Compound & Symmetry & System & Functional & Remark & Result & measured \\
\hline
MnSb2O6Se & C2/c & - & HSE06 & - & computed E$_g$ 3.2 eV & - \\
Rb$_3$Cd$_2$Br$_7$ & I4/mmm & - & r2SCAN+rVV10 shifted to the HSE06 gap & - & absorption threshold for vertical transitions at α = 1 μm⁻¹ 3.22 eV; computed absorption edge offset above E$_g$ 0.47 eV; absorption threshold for vertical transitions at α = 10 μm⁻¹ 4.99 eV; direct optical absorption coefficient α at λ = 589 nm 0.00 per μm; limiting efficiency of a 0.5-micrometre-thick solar cell based on the direct absorption spectrum 2.2 % & - \\
HfTeS$_4$ & C2/m & - & r2SCAN+rVV10 & - & E$_{exfol}$ 17.0 meV/Å²; energy cost per atom of exfoliating a layer 69 meV atom⁻¹; IE (monolayer) 6.15 eV & - \\
ordered Sr$_{0.9375}$Ca$_{0.0625}$ & P4/mmm & - & r2SCAN & - & mass per unit volume 2.50 g/cc & - \\
ZnBe$_2$S$_3$ & Cc & - & r2SCAN+rVV10 & - & average volume per atom 16 Å^3/atom & - \\
Y2RhGa & P4/mmm & - & r2SCAN & metallic, and in good metals electrons carry most of the heat & bulk modulus divided by modulus of rigidity 2.54; longitudinal wave speed c$_L$ 4.43 km s⁻¹; sound velocity v$_T$ (shear mode) 2.25 km s⁻¹; average speed of sound 2.52 km s⁻¹; Debye temperature 271 K; minimum lattice thermal conductivity 0.64 W m⁻¹ K⁻¹ & - \\
MoRuHg & I4mm & on the lattice of MoRuAu & PET-OMAD-S (machine-learned potential) & without LO-TO splitting & highest-frequency Γ mode without LO–TO splitting 226 cm⁻¹ & - \\
Li3MnO4 & Pmn21 & - & r2SCAN+U & - & magnetic moment per atom 0.2 μB per atom & - \\
Eu$_2$BiSb$_2$ & Immm & -1% uniaxial strain along [010] & PBEsol & - & lattice parameter a 4.428 Å; b 7.603 Å; c 8.774 Å; mass per unit volume 8.506 g/cc; avg. NN distance r$_{NN}$ 3.172 Å; d$_{min}$(Bi–first shell) 3.179 Å & - \\
Rh$_2$IrSn$_4$ & C2/m & - & r2SCAN & - & 4d-projected electron count per Rh site in the occupied bands 8.5; Rh 4d-band center vs. E$_F$ (occupied states) -2.41 eV; 5d-projected electron count per Ir site in the occupied bands 8.2; Ir 5d-band center vs. E$_F$ (occupied states) -2.84 eV; 5s-projected electron count per Sn site in the occupied bands 1.5; Sn 5s-band center vs. E$_F$ (occupied states) -7.41 eV & - \\
ZrO$_2$ & Pca2$_1$ & -0.5% biaxial strain in the (010) plane & r2SCAN & - & softest optical mode frequency at q = 0 (negative if unstable) 122.5 cm⁻¹; mean electronic dielectric constant ε$_∞$ 5.044; orientationally averaged refractive index in the long-wavelength limit 2.246 & unstrained ZrO2 (phase not stated): electronic permittivity = 4.8 (refractive index squared), refractive index = 2.13 \\
SmIr$_4$B$_4$ & P4$_2$/n & - & r2SCAN & - & ⟨ε$_2$^inter⟩ (800–2500 nm) 25 & - \\
Y$_8$Co$_5$ & P2$_1$/c & - & r2SCAN & - & average volume per atom 24 Å^3/atom & volume = 23.95 Å³/atom (diffraction) \\
NdPtSn & P$\bar{6}$2m & (11$\bar{2}$1) surface, outermost layer 2 Pt, subsurface 2 Nd & r2SCAN & - & WF 3.4 eV & - \\
Hf2SbTe2 & P21/m & - & r2SCAN+rVV10 & - & imaginary dielectric function ε$_2$ (interband only) at 0.5 eV 24; imaginary dielectric function ε$_2$ (interband only) at 0.75 eV 18; imaginary dielectric function ε$_2$ (interband only) at 1 eV 16; imaginary dielectric function ε$_2$ (interband only) at 1.25 eV 15; imaginary dielectric function ε$_2$ (interband only) at 1.5 eV 10; imaginary dielectric function ε$_2$ (interband only) at 2 eV 11 & - \\
Rb$_2$ScSi$_4$O$_{10}$F & I4/m & electrons & HSE06 with spin–orbit coupling & - & largest ratio of power factor to scattering time at 300 K 9.8 ×10¹⁰ W/(m K² s); largest ratio of power factor to scattering time at 600 K 21 ×10¹⁰ W/(m K² s); largest ratio of power factor to scattering time at 900 K 30 ×10¹⁰ W/(m K² s) & - \\
BaYAgS$_3$ & C2/m & - & r2SCAN+rVV10 & without LO-TO splitting & highest-frequency Γ mode without LO–TO splitting 295 cm⁻¹ & - \\
CrRh$_4$Ga$_3$ & R$\bar{3}$m & - & r2SCAN & - & magnetic moment per atom 0.0 μB per atom & - \\
Ra2CeAg5S6 & C2/m & - & r2SCAN shifted to the HSE06 gap & - & long-wavelength refractive index 2.36; electronic dielectric constant 5.55; n(589 nm) 2.46; long-wavelength birefringence 0.074; birefringence at 589 nm 0.079; absorption threshold for vertical transitions at α = 1 μm⁻¹ 3.31 eV & - \\
Rb$_3$SnS$_3$ & C2/m & - & r2SCAN+rVV10 & - & distance to the convex hull 8 meV atom⁻¹; cohesive energy (E$_{coh}$) 3.39 eV atom⁻¹; mass per unit volume 3.39 g/cc; heat of formation with spin-orbit effects included -1.215 eV atom⁻¹ & - \\
MgNi$_5$As$_2$ & Immm & - & PBEsol & - & modulus of rigidity (G) 48 GPa; Young's modulus E 130 GPa & - \\
BiCoPdO$_6$ & P$\bar{3}$1c & - & r2SCAN+U & - & 4d-projected electron count per Pd site in the occupied bands 7.8; Pd 4d-band center vs. E$_F$ (occupied states) -4.09 eV; 2p-projected electron count per O site in the occupied bands 4.9; O 2p-band center vs. E$_F$ (occupied states) -3.23 eV & - \\
Re$_4$Al$_{11}$ & P$\bar{1}$ & Ge$_{Al}$ center (site 2 of 6), 9.09% Ge & HSE06 & - & average DOS within approximately ±0.4 eV of the Fermi level 0.034 states/eV per atom & - \\
glassy Hf$_{17.7}$Al$_{6.4}$Nb$_{5.7}$Zr$_{3.7}$O$_{66.6}$ & - & - & r2SCAN+rVV10 & a learned potential made the glass; this method failed its lab check; its conductivities tend to be low & Allen–Feldman κ at 100 K 0.395 W m⁻¹ K⁻¹; Allen–Feldman κ at 150 K 0.562 W m⁻¹ K⁻¹; Allen–Feldman κ at 200 K 0.691 W m⁻¹ K⁻¹; Allen–Feldman κ at 250 K 0.786 W m⁻¹ K⁻¹; Allen–Feldman κ at 400 K 0.946 W m⁻¹ K⁻¹; Allen–Feldman κ at 500 K 0.997 W m⁻¹ K⁻¹ & - \\
BiCrO$_4$F & C2/m & (110) surface, outermost layer F, subsurface O, from the bulk band edges & r2SCAN & - & surface electron affinity (EA) 5.7 eV & - \\
Rb$_2$GeSe$_2$O$_8$ & R$\bar{3}$m & - & PBEsol & - & softest optical mode frequency at q = 0 (negative if unstable) -57.08 cm⁻¹; mean electronic dielectric constant ε$_∞$ 3.560; orientationally averaged refractive index in the long-wavelength limit 1.887; birefringence n$_∥$ − n$_⊥$ relative to the optic axis -0.155 & - \\
K2CoF2Br2 & C2/m & -1% biaxial strain in the (001) plane & HSE06 & - & average volume per atom 23 Å^3/atom & - \\
rutile GeO$_2$ & - & Cl$_{O}$ center, in the growth that favours it most & r2SCAN with HSE06 band edges & further charges may be stable & E$_f$(q = 0, E$_F$ = E$_{VBM}$) 4.94 eV & - \\
CoPd & Cmcm & (021) surface, outermost layer Co, subsurface Pd & r2SCAN & - & local magnetic moment of the topmost Co atoms 2.17 μ_B; local magnetic moment of the topmost Pd atoms 0.31 μ_B & - \\
KSrFeBr$_5$ & C2/c & - & r2SCAN+U+rVV10 & - & effective mass of holes in the b direction 16 m₀; effective hole mass along a direction tilted 5° from the c axis 18 m₀ & - \\
InC$_3$Te & R$\bar{3}$m & temperature: 300 & r2SCAN+rVV10 & without scattering by electrons & κ$_{lat}$ along the highest-conductivity axis (T = 300 K, r2SCAN+rVV10) 169.8 W m⁻¹ K⁻¹; isotopically pure average lattice thermal conductivity at 300 K (r2SCAN, BTE) 126.61 W m⁻¹ K⁻¹; lattice thermal conductivity along the a axis at 300 K from the Boltzmann transport equation with r2SCAN 169.81 W m⁻¹ K⁻¹; b-axis κ$_l$ at T = 300 K obtained by solving the BTE with the r²SCAN functional 169.81 W m⁻¹ K⁻¹; c-axis κ$_{lat}$ at 300 K from first-principles Boltzmann transport (r²SCAN) 0.75 W m⁻¹ K⁻¹ & - \\
LaCuNiGe$_2$ & I$\bar{4}$m2 & on the lattice of LaCuAuGe2 & r2SCAN & - & avg. NN distance r$_{NN}$ 2.653 Å; avg. NN distance at the Ni site (4 neighbors) 2.476 Å & - \\